Simulation summary

W2B (I4/mcm) by r2SCAN+DMFT at 600 K with a fixed double counting, paramagnetic → DMFT spectral gap in the paramagnetic state 0.0 eV, DMFT mass enhancement 1.07, equal-time local moment from DMFT 1.691 μ_B; vs observed: band gap 0 eV (a metal, no gap)
iron telluride FeTe2 (C2/m), double counting: fixed, bands: r2scan, kelvin: 600 by r2SCAN+DMFT at 600 K with a fixed double counting, paramagnetic → DMFT spectral gap in the paramagnetic state 0.0 eV, largest long-lived local moment along one axis in paramagnetic DMFT 0.85 μ_B, maximum instantaneous local moment along a single axis (DMFT) 1.78 μ_B; vs observed: FeTe2 (Pnnm): band gap 0.92 eV (thermal gap)
sodium calcium manganese telluride NaCa3Mn4Te8 (R-3m), double counting: fixed, bands: r2scan, kelvin: 600 by r2SCAN+DMFT at 600 K with a fixed double counting, paramagnetic → DMFT spectral gap in the paramagnetic state 0.0 eV, largest long-lived local moment along one axis in paramagnetic DMFT 4.55 μ_B, maximum instantaneous local moment along a single axis (DMFT) 4.59 μ_B
MnCo3Ge2 (P-3m1), double counting: fixed, bands: r2scan, kelvin: 600 by r2SCAN+DMFT at 600 K with a fixed double counting, paramagnetic → DMFT spectral gap in the paramagnetic state 0.0 eV, DMFT persistent local moment 3.31 μ_B, maximum instantaneous local moment along a single axis (DMFT) 3.51 μ_B